First-principles data

Ba<sub>2</sub>V<sub>2</sub>O<sub>7</sub> (barium pyrovanadate) in P-1, #2 was studied in HSE06, where its calculated band-gap energy equals 5.15 eV. When it is measured, the band gap is 3.09 eV (powder, UV-visible absorption edge).